Calculated properties

compound	symmetry	case	theory	remark	result	experiment
UTl2Cl4F2	C2/m, no. 12	-	r2SCAN+rVV10	-	DOS effective mass md* of the conduction band 25 m_0; electron effective density of states (Nc) at 300 K 3.2e+21 per cm³; splitting between the lowest CB and the next like-spin CB 0.00 eV; density-of-states mass md* for holes 22 m_0; VB effective density of states at 300 K 2.6e+21 per cm³; VB1–VB2 splitting in the spin channel of the VBM 0.00 eV	-
Sr2NH	R-3m, no. 166	-	DFT (r2SCAN)	-	rms vibrational amplitude of strontium in the c direction at 298 K 0.094 Å; u_rms of Sr perpendicular to c at 298 K 0.090 Å; rms vibrational amplitude of nitrogen in the c direction at 298 K 0.110 Å; u_rms of N perpendicular to c at 298 K 0.091 Å; rms vibrational amplitude of hydrogen in the c direction at 298 K 0.172 Å; u_rms of H perpendicular to c at 298 K 0.191 Å	-
Ca2Sb2S5	P2_1/c, no. 14	Vac_S defect, site 4e at 0.5 0.01 0.65, in the growth that favours it most	r2SCAN+rVV10 with HSE06 band edges	further charges may be stable	defect formation energy of the +2 charge state for EF at the valence band edge -0.41 eV; defect formation energy of the +1 charge state for EF at the valence band edge 0.65 eV; defect formation energy of the 0 charge state for EF at the valence band edge 1.10 eV	-
ordered Cd0.75Zn0.25S0.75Te0.25	P1, no. 1	-	GW (G0W0 from PBE)	-	calculated largest spacing between adjacent energy levels near the Fermi level 1.214 eV; calculated HOMO-LUMO gap 1.214 eV	-
Ce2CN3Br	Cmmm, no. 65	-	DFT (r2SCAN)	-	energy above the ground-state hull 0.0 meV/atom; cohesion energy 5.94 eV per atom; ρ 5.44 g/cc	-
VB/AlGaSb2(001)	-	-	DFT (r2SCAN)	-	interfacial energy γ 2.05 J m⁻²	-
Hf2AgCuK2Te6	Amm2, no. 38	-	GAM	-	reflectivity at 589 nm 43.04 %; real part of the complex refractive index at 589 nm 3.175; k (589 nm) 2.206; real part of the complex refractive index at 193 nm 1.541; k (193 nm) 2.114	-
CaNb2O6	Pbam	holes	HSE06+SOC	-	Seebeck coefficient S at T = 300 K and doping concentration 1e+18 cm⁻³ 657 uV/K; Seebeck coefficient S at T = 300 K and doping concentration 1e+19 cm⁻³ 459 uV/K; Seebeck coefficient S at T = 300 K and doping concentration 1e+20 cm⁻³ 264 uV/K; Seebeck coefficient S at T = 300 K and doping concentration 1e+21 cm⁻³ 92 uV/K	-
α-quartz SiO2	P3_221, no. 154	nearest-neighbor N_O–N_O pair	hybrid DFT (HSE06)	the host may rearrange around N_O–N_O(0); N_O–N_O(0) may not be converged	association energy for (N_O-N_O)[0] formed from N_O[0] + N_O[0] (energy cost of separating the pair) 1.15 eV	-
AlB2N3	P3m1, no. 156	-	PBE0	-	calculated E_gap 5.13 eV	-
Y2AuZn3Ga4	P-4m2	-	DFT (r2SCAN)	-	formation enthalpy -0.54 eV per atom	-
FeLiO2	I4_1/amd, no. 141	spins 90° spiral	DFT (LDA)	-	net magnetization 0.00 Bohr magnetons per atom	-
PdPtIn	C2/m	-	DFT (r2SCAN)	-	In quadrupolar coupling magnitude 107 MHz; position of the highest-frequency peak in the indium NQR spectrum 17.8 MHz	-
ordered Sn0.25Si0.75	P-4m2, no. 115	-	DFT-PBEsol	-	frequency of the lowest Γ-point optical mode (negative values denote imaginary frequencies) 88.46 1/cm	-
Ir5CoMg2B2	P4/mbm, no. 127	-	DFT (r2SCAN)	-	Co quadrupolar coupling magnitude 13.0 MHz; position of the highest-frequency peak in the cobalt NQR spectrum 2.80 MHz; Vzz at the B nucleus 0.39 ×10²¹ V/m²; B quadrupolar coupling magnitude 0.386 MHz; position of the highest-frequency peak in the boron NQR spectrum 0.193 MHz	-
X2-Y2SiO5	C2/c, no. 15	-	PBE0	-	formation enthalpy -3.53 eV per atom	formation enthalpy = -2868 kJ/mol (high-temperature drop solution calorimetry)
Pb2NiBa	Cmcm, no. 63	-0.5% uniaxial strain along [100]	DFT (r2SCAN)	-	N(E) within ~0.2 eV of EF 0.648 states/eV per atom; strain-induced change in total energy 0.130 meV/atom; stress along the uniaxial loading direction (positive for tension) -0.278 GPa	-
C7H13CoN12	P-1	-	r2SCAN+rVV10	-	effective mass of electrons at an angle of 18° to the crystallographic c axis 14 m_0; electron effective mass along a direction 5° from [110] 32 m_0	-
LaC	C2/m, no. 12	-	r2SCAN+rVV10	-	G-modulus 9.3 GPa; Young modulus 25.7 GPa; Poisson coefficient 0.38; ρ 5.06 g/cc; bulk modulus under hydrostatic loading 32.5 GPa; universal elastic anisotropy (AU) 18	-
RbN2H6Br	C2/c, no. 15	-	r2SCAN+rVV10	-	valence-band hole effective mass at an angle of 10° to the reciprocal axis a* 1.5 m_0; mh* along b 10 m_0; effective hole mass along a direction tilted 10° from the c axis 12 m_0	-
largely disordered Al3Ti–a-Al2O3 interface, with 7 O/nm² at the interface	-	-	DFT (r2SCAN)	a learned potential made the glass	work function of the separated electrode 4.368 eV	-
Cs2S3	Cmc2_1, no. 36	at 300 K	r2SCAN+rVV10	-	median mean free path (MFP) of heat-conducting phonons 12 nm; v_median of heat-carrying phonons 1.4 km/s; median relaxation time of heat-carrying phonons 8.2 ps	-
Sc2SeS2	Immm, no. 71	holes	r2SCAN+SOC	-	maximum PF/τ at 300 K with a Seebeck coefficient of at least 100 μV/K in magnitude 11 ×10¹⁰ W/(m K² s)	-
SmBa2SbO6	Fm-3m, no. 225	electrons	r2SCAN+SOC	-	maximum PF/τ at 300 K with a Seebeck coefficient of at least 100 μV/K in magnitude 4.9 ×10¹⁰ W/(m K² s); maximum PF/τ at 600 K with a Seebeck coefficient of at least 100 μV/K in magnitude 32 ×10¹⁰ W/(m K² s)	-
Ti2SnO6	P-31m	interstitial Ti, in the growth that favours it most	r2SCAN with HSE06 band edges	further charges may be stable	defect formation energy of the +4 charge state for EF at the valence band edge -11.04 eV; defect formation energy of the +3 charge state for EF at the valence band edge -7.76 eV	-
C16H11N3	P-1, no. 2	-	DFT (r2SCAN)	doubtful	hole effective mass (harmonic mean over directions) 2.826 m_0	-
C12H12F6N4Si	P-1, no. 2	-	r2SCAN+rVV10	-	valence-band separation Ev1 − Ev2 0.20 eV	-
PaRb2At6	Fm-3m, no. 225	-	r2SCAN+rVV10	-	number of electrons in occupied 6p states per At atom 5.3; centroid of the occupied At 6p PDOS (E_VBM = 0) -2.48 eV	-
RhZrGe	Pnma, no. 62	-	DFT (r2SCAN)	-	electron-phonon coupling parameter λep 0.62; share of the total EPC constant due to the three lowest-frequency phonon branches 17 %; critical temperature for superconductivity 3.0 K; anisotropic superconducting transition temperature 3.1 K; McMillan Tc 3.2 K; Allen-Dynes superconducting critical temperature 3.3 K	-
ordered SnSSe0.5Te0.5	P3m1, no. 156	-	vdW-DF-cx	-	N(E) within ~0.2 eV of EF 0.248 states/eV per atom	-
Na2BSO4F3	P-1, no. 2	-	r2SCAN shifted to the HSE06 gap	-	static refractive index n(0) 1.46; optical dielectric constant 2.12; real part of the complex refractive index at 589 nm 1.46; birefringence in the long-wavelength limit 0.011; Δn(589 nm) 0.011; Abbe number 100	-
Zn2Pt2ScCa	P-3m1, no. 164	-	DFT (r2SCAN)	-	hyperbolic spectral bandwidth Δ(ħω) 0.11 eV; ⟨ε2^inter⟩ (800–2500 nm) 20	-